La2Ni4PtAs3 (P-4m2) was studied in DFT-r2SCAN, where its V/N equals 17 Å^3/atom.
Within DFT-r2SCAN, Ag2ZnSiO4 (Pc) (+1% equibiaxial strain in (010)) is found to have a unit cell dimension a of 5.528 angstrom, a unit-cell parameter b of 5.371 angstrom, a unit cell dimension c of 8.870 angstrom, a crystal density of 5.935 g/cm3, a mean NN distance of 1.855 angstrom and a distance from silver to the closest atom in its first coordination shell of 2.329 angstrom. Experiment gives Ag2ZnSiO4 (Pc) a = 5.42 Å (powder X-ray diffraction, on the paper's own axes).
Within DFT-r2SCAN, FeNi4Rh4 (I4/mmm) is found to have an average net Bader charge per Fe atom of 0.67 e, an average net Bader charge per Ni atom of 0.10 e and an average net Bader charge per Rh atom of -0.26 e.
CsRbCu4As2 (Pmm2) was studied in MACE-MPA-0 (machine-learned potential), where its B_0 equals 36 GPa.